Simulation summary

| Compound | Symmetry | Case | experiment | Theory | Remark | Result |
|---|---|---|---|---|---|---|
| InAlW2O8 | P-3m1 | - | - | MACE-MPA-0 (machine-learned potential) | - | elastic constant C44 24.01 GPa; Poisson's ratio (Hill average) 0.212; longitudinal speed of sound in a polycrystal 4.121 km/s; transverse speed of sound in a polycrystal 2.491 km/s; elastic Debye temperature 316.0 K |
| RbHg2InBr8 | P-1 | - | - | r²SCAN+rVV10 | - | mean Bader charge (Rb) 0.87 e; mean Bader charge (Hg) 0.74 e; mean Bader charge (In) 1.52 e; mean Bader charge (Br) -0.48 e |
| Ba4ZrTi3O12 | I4mm | Ba 3d core level, reference: barium, in space group 229 | - | r²SCAN | - | binding energy from the valence band top 777.55 eV; binding energy shift -2.95 eV; initial state part of the shift -4.70 eV; screening part of the shift 1.75 eV |
| SP2O6F2 | P-3 | - | - | LDA | - | electron effective mass 3.14 m_e |
| AgHg2AlTe4 | I-42m | - | - | HSE06 + SOC | - | undoped Seebeck coefficient (a, 600 K) -457 μV/K; undoped Seebeck coefficient (a, 900 K) -301 μV/K; undoped Seebeck coefficient (c, 600 K) -416 μV/K; undoped Seebeck coefficient (c, 900 K) -268 μV/K |
| Tl3Ho2TmSe6 | C2/m | - | - | r²SCAN+rVV10 | - | mean Bader basin volume (Tl) 30.2 Å³; mean Bader basin volume (Ho) 16.0 Å³; mean Bader basin volume (Tm) 15.2 Å³; mean Bader basin volume (Se) 33.0 Å³ |
| MnIr2Sn | Fm-3m | - | - | AM05 | - | density of states within about 0.2 eV of the Fermi level 0.475 states/eV per atom; mean Fermi velocity 3.835 10⁵ m/s; spin polarisation near the Fermi level 22.67 %; largest spin moment on one atom 3.700 μB |
| YWN3 | Pm | at 600 kelvin | - | r²SCAN | - | frequency below which heat is carried in 100 nm grains (50%) 93 cm-1; frequency below which heat is carried in 100 nm grains (90%) 404 cm-1 |
| Cd5SeS4 | R3m | N on S's site, site 3a at 0 0 0.25, in the growth that favours it most | - | r²SCAN+rVV10 with HSE06 band edges | further charges may be stable | formation energy with Fermi level at valence band top (charge +2) 3.44 eV; formation energy with Fermi level at valence band top (charge +1) 3.63 eV; formation energy with Fermi level at valence band top (charge 0) 3.42 eV; formation energy with Fermi level at valence band top (charge -1) 3.76 eV |
| Ba2CaGa2P4 | C2/m | - | - | r²SCAN + SOC | - | valence spin splitting 0.00 meV; valence spin splitting coefficient α 0.00 eV Å; conduction spin splitting 0.00 meV; conduction spin splitting coefficient α 0.00 eV Å |
| stannite Cu2CdGeSe4 | I-42m | - | density = 5.45 g/cm³ (α, stannite type) | r²SCAN | - | energy above hull 3 meV/atom; cohesive energy 3.27 eV/atom; density 5.65 g/cm³ |
| manganese sulfate (MnSO4) | F-43m | - | - | r²SCAN+U | - | nearest neighbours (S–O) 1.47 Å; nearest neighbours (Mn–O) 2.01 Å |
| LaAu4Sn6 | I-42m | - | - | r²SCAN | - | nearest neighbours (Au–Sn) 2.68 Å; nearest neighbours (La–Au) 3.12 Å |
| BaZn2Si2 | I4/mmm | - | - | r²SCAN | - | highest mode slope 8.9 cm-1/GPa; highest mode Gruneisen parameter 1.62; least Gruneisen parameter of modes from 50 cm-1 -0.3; bulk modulus 67 GPa |
| Li3NpO4 | I4/mmm | - | - | r²SCAN | - | distance to the next valence band of its spin 0.50 eV |
| Pb2Hg3S4Se | Imm2 | - | - | r²SCAN | - | volume 30.4 Å³/atom |
| SrAg4In6 | P-6m2 | - | - | r²SCAN | - | plasma frequency 4.71 eV; rms Fermi velocity 7.28 ×10⁵ m/s; resistivity times mean free path 18.2 ×10⁻¹⁶ Ω m²; lowest plasma frequency 4.37 eV; highest plasma frequency 5.34 eV; resistivity times mean free path along best axis 15.7 ×10⁻¹⁶ Ω m² |
| La2IrAuC | P4/mmm | - | - | r²SCAN | - | permittivity at 633 nm (ε1) -4.1; permittivity at 633 nm (ε2) 13 |
| glassy silicon lanthanum aluminum oxynitride (La/(Si+La+Al) = 0.23, Al/(Si+La+Al) = 0.05, N/(N+O) = 0.31) | - | - | - | a learned potential | - | density 3.684 g/cm³; number density 73.967 atoms/nm³; mean coordination of the cations 4.730 |
| Mg3VIr4 | P4/mmm | - | - | r²SCAN | - | colour CIELAB (L*) 81; colour CIELAB (a*) -1; colour CIELAB (b*) -2; colour CIELAB (C*) 2 |
| cubic yttrium oxide | Ia-3 | nearest-neighbor H_i–H_i pair | - | r²SCAN | - | binding energy (positive if they attract) (H_i(+1) + H_i(+1) → H_i–H_i(+2)) -0.24 eV; binding energy (positive if they attract) (H_i(-1) + H_i(+1) → H_i–H_i(0)) 0.48 eV; binding energy (positive if they attract) (H_i(-1) + H_i(-1) → H_i–H_i(-2)) -0.32 eV |
| K3Na2I5 | Immm | - | - | r²SCAN shifted to the HSE06 gap + SOC | - | refractive index at 589 nm (along a) 1.81; refractive index at 589 nm (along b) 1.81; refractive index at 589 nm (along c) 1.82 |
| Magnéli phase V6O11 | - | - | volume = 10.00 Å³/atom (diffraction) | r²SCAN | - | volume 10.0 Å³/atom |
| Ba2MgAg7 | P-4m2 | - | - | r²SCAN | - | volume 25.2 Å³/atom |
| MoCrCoIr | Pmmm | - | - | r²SCAN | - | Curie temperature 970 K; mean field temperature 1170 K; Curie Weiss temperature 311 K |
| Sc10Ge3Sb3 | P-62m | - | - | r²SCAN+rVV10 | - | bulk modulus 87 GPa |
| HgIn2Se4 | I-4 | - | - | HSE06 + SOC | - | undoped Seebeck coefficient with scattering by density of states (900 K) -754 μV/K |
| yttrium diselenide (YSe2) | P4/nmm | - | - | r²SCAN | - | wavelength (dip in reflectance) 480 nm; reflectance (dip in reflectance) 16 % |
| P63/mmc Mg(10-11) on Fm-3m NiO(100) | - | - | - | r²SCAN+rVV10 | this method failed a lab check: work of separation | work of separation 2.02 J/m² |
| tremolite Ca2Mg5Si8O22(OH)2 | - | - | - | r²SCAN | - | rms displacement at 298 K (H, a) 0.111 Å; rms displacement at 298 K (H, b) 0.183 Å; rms displacement at 298 K (H, c) 0.184 Å; rms displacement at 298 K (Si, a) 0.064 Å; rms displacement at 298 K (Si, b) 0.064 Å; rms displacement at 298 K (Si, c) 0.060 Å |
| yttrium carbodiimide (Y2(CN2)3) | C2/m | - | - | r²SCAN | - | specific heat at 300 K 0.606 J/(g K) |
| Cs2KCoF6 | Immm | - | - | r²SCAN+U | - | mean Bader charge (Cs) 0.92 e; mean Bader charge (K) 0.89 e; mean Bader charge (Co) 1.99 e; mean Bader charge (F) -0.79 e |